{"compound": "BiLa2Te3", "space_group": "P-4m2, No. 115", "method": "r2SCAN+rVV10", "average volume per atom [Å3/atom]": 32}
{"compound": "NiRhIr2", "space_group": "Pmm2", "method": "r²SCAN", "DOS at the Fermi level (SOC included) [per eV per atom]": 1.01, "cohesive energy with SOC [eV/atom]": 5.66}
{"compound": "Ca4SiP4", "space_group": "P4_2/nmc, No. 137", "method": "r2SCAN shifted to the HSE06 gap", "index of refraction at 589 nm for light polarized perpendicular to the c-axis": 3.44, "refractive index nc at 589 nm": 3.25}
{"compound": "ordered In0.25Ga0.75Sb", "space_group": "R3m, No. 160", "method": "PET-MAD-S 1.6 (machine-learned potential)", "G_VRH [GPa]": 25.75, "Young's modulus (Voigt–Reuss–Hill average) [GPa]": 65.02, "elastic tensor component C11 [GPa]": 83.32, "elastic tensor component C12 [GPa]": 27.62, "elastic tensor component C13 [GPa]": 23.79, "elastic tensor component C33 [GPa]": 93.73}
{"compound": "BaSc2F8", "space_group": "C2", "method": "r²SCAN", "remark": "without LO-TO splitting", "highest optical phonon frequency at Γ [cm^-1]": 568}
{"compound": "ZnBa3ON2", "space_group": "P4/mmm, No. 123", "method": "r2SCAN + spin-orbit coupling", "remark": "The undoped crystal's own electrons and holes change the coefficient by 10 μV/K or more up to 10¹⁸ per cm³ at 600 K and up to 10¹⁹ at 900 K, and the second set's often at heavier doping and lower temperature too. Those values, of which some even have their sign reversed, hang on the gap, and on giving electrons and holes the same relaxation time. r2SCAN usually makes a gap too narrow. HSE06 gives these bands a gap of 1.21 eV", "undoped Seebeck coefficient at room temperature in the density-of-states scattering model [μV K⁻¹]": -408, "undoped Seebeck coefficient at 600 K in the density-of-states scattering model [μV K⁻¹]": -386, "undoped Seebeck coefficient at 900 K in the density-of-states scattering model [μV K⁻¹]": -323}
{"compound": "UAsTe", "space_group": "P4/nmm", "system": "+1.5% biaxial strain in the (001) plane", "method": "r²SCAN", "remark": "doubtful", "lowest optical phonon frequency at Γ (imaginary shown as negative) [cm^-1]": 50.03}
{"compound": "PdY4Te2Se", "space_group": "P2/m, No. 10", "method": "r2SCAN+rVV10", "shortest Y–Pd distance [angstrom]": 2.80, "shortest Y–Se distance [angstrom]": 2.89, "shortest Y–Te distance [angstrom]": 3.07}
{"compound": "AlInZrY", "space_group": "P4mm, No. 99", "method": "PBEsol", "lowest optical phonon frequency at Γ (imaginary shown as negative) [cm^-1]": 122.5}
{"compound": "SnMgPr", "space_group": "I4/mmm, No. 139", "method": "r²SCAN", "elastic stiffness constant C11 [GPa]": 106, "elastic stiffness constant C12 [GPa]": 50.6, "elastic stiffness constant C13 [GPa]": 19.8, "elastic stiffness constant C33 [GPa]": 117, "elastic stiffness constant C44 [GPa]": 30.3, "elastic stiffness constant C66 [GPa]": 67.2}
{"compound": "SnV4S8", "space_group": "F-43m", "method": "r²SCAN", "5s orbital population per Sn atom (occupied states)": 1.2, "centre of gravity of the occupied Sn 5s states with respect to the top of the valence band [eV]": -9.08, "5p orbital population per Sn atom (occupied states)": 1.9, "3d orbital population per V atom (occupied states)": 3.7, "centre of gravity of the occupied V 3d states with respect to the top of the valence band [eV]": -1.93, "3p orbital population per S atom (occupied states)": 4.6}
{"compound": "Tb3Si2S8I", "space_group": "C2/c, No. 15", "method": "HSE06", "remark": "4f levels left out", "computed Eg [eV]": 3.4}
{"compound": "Al12NbZr3", "space_group": "P4mm, No. 99", "method": "r²SCAN", "niobium electric field gradient (Vzz) [×10²¹ V/m²]": -5.24, "EFG asymmetry parameter η at the Nb site": 0.00, "absolute value of the nuclear quadrupole coupling constant of niobium [MHz]": 40.5, "highest ν_NQR(Nb) [MHz]": 6.75}
{"compound": "monoclinic BiVO4(110)/MnF2(100) interface", "method": "r2SCAN+rVV10", "work per unit area to separate the interface into two free surfaces [J m-2]": 0.683, "minimum interfacial distance [angstrom]": 2.03, "interfacial dipole energy [eV]": -1.01}
{"compound": "Mo2Sr5P7", "space_group": "P-1, No. 2", "method": "r2SCAN+rVV10", "Bader partial charge averaged over Sr sites [e]": 1.46, "Bader partial charge averaged over Mo sites [e]": 0.91, "Bader partial charge averaged over P sites [e]": -1.30}
{"compound": "K2LiNpSe4", "space_group": "P2/m", "method": "r2SCAN+rVV10", "average volume per atom [Å3/atom]": 27}
{"compound": "Al(001) on BeO(11−20) (wurtzite type)", "method": "r2SCAN+rVV10", "remark": "this method failed a lab check: a work of adhesion's change between two substrates", "reversible work per unit area to separate the interface into two free surfaces [J m-2]": 0.330, "W_adh (upper limit 2 × metal surface energy) [J m-2]": 0.332, "wetting angle [°]": 136}
{"compound": "CuRh2Sc", "space_group": "P4/mmm, No. 123", "method": "r²SCAN", "interband ε2 at 0.5 eV": 44, "interband ε2 at 0.75 eV": 40, "interband ε2 at 1 eV": 39, "interband ε2 at 1.25 eV": 30, "interband ε2 at 1.5 eV": 18, "interband ε2 at 2 eV": 21}
{"compound": "ordered Mn3Ge0.5Si0.5", "space_group": "P4/mmm, No. 123", "method": "r²SCAN", "B0 [GPa]": 139}
{"compound": "Tl2KF3", "space_group": "Immm, No. 71", "method": "r²SCAN", "ΔE(VB1–VB2) [eV]": 0.29}
{"compound": "GaPt3Sr2Ge4", "space_group": "P-4m2, No. 115", "method": "r²SCAN", "width of the hyperbolic region [eV]": 0.00, "mean interband ε″ (800–2500 nm)": 32}
{"compound": "In4SeS3", "space_group": "Pmn21", "method": "HSE06 + spin-orbit coupling", "intrinsic a-axis thermopower at 900 K [μV K⁻¹]": -617, "undoped b-axis Seebeck coefficient at 900 K [μV K⁻¹]": -474, "undoped c-axis Seebeck coefficient at 900 K [μV K⁻¹]": -531}
{"compound": "KPbP", "space_group": "P63mc", "method": "r2SCAN+rVV10", "formation energy [eV/atom]": -0.4}
{"compound": "AgAlSnS4", "space_group": "I-4", "system": "+1.6% biaxial strain in the (001) plane", "method": "HSE06+BSE", "n(589 nm) with excitonic effects": 2.686}
{"compound": "Al5PdCoSr", "space_group": "Imm2, No. 44", "method": "r²SCAN", "3d orbital population per Co atom (occupied states)": 8.1, "occupied Co 3d band center relative to the Fermi level [eV]": -1.53, "4d orbital population per Pd atom (occupied states)": 9.3, "occupied Pd 4d band center relative to the Fermi level [eV]": -4.29, "3p orbital population per Al atom (occupied states)": 2.3, "occupied Al 3p band center relative to the Fermi level [eV]": -3.13}
{"compound": "CdAt2", "space_group": "P42/nmc", "method": "r2SCAN+D4+SOC", "direction-averaged hole mass mh (harmonic mean) [m_0]": 0.217}
{"compound": "Au2CaO4", "space_group": "I4_1/a, No. 88", "system": "nitrogen incorporated on the oxygen sublattice", "method": "HSE06", "acceptor ionization energy (0/-) [eV]": 2.58, "E_CBM - E(0/-) [eV]": 0.77}
{"compound": "SrCs2Br2Cl2", "space_group": "I4/mmm, No. 139", "method": "r2SCAN+rVV10", "electron effective mass m* [m_0]": 0.41}
{"compound": "baddeleyite-type hafnium dioxide", "system": "calcium incorporated on the hafnium sublattice complexed with scandium incorporated on the hafnium sublattice", "method": "HSE06", "remark": "the host may rearrange around Ca_Hf–Sc_Hf(0); the host may rearrange around Ca_Hf(0)", "Eb for neutral defects (positive = bound) [eV]": 0.84}
{"compound": "BaV2O8Se", "space_group": "Pnma, No. 62", "method": "r²SCAN", "average volume per atom [Å3/atom]": 14, "experimental value": "volume 14.02 Å³/atom (296 K, diffraction)"}
{"compound": "LiBrO4·H2O", "space_group": "C2/c, No. 15", "system": "(101) facet, top layer a half-occupied layer of O, then a half-occupied layer of O and H", "method": "r²SCAN", "surface relaxation Δz of the outer O atoms (relative to the slab center, outward positive) [angstrom]": 0.08}
{"compound": "Ag(001) on CaMoO4(001) (scheelite structure)", "method": "r2SCAN+rVV10 with HSE06 band edges", "φBn [eV]": 0.51}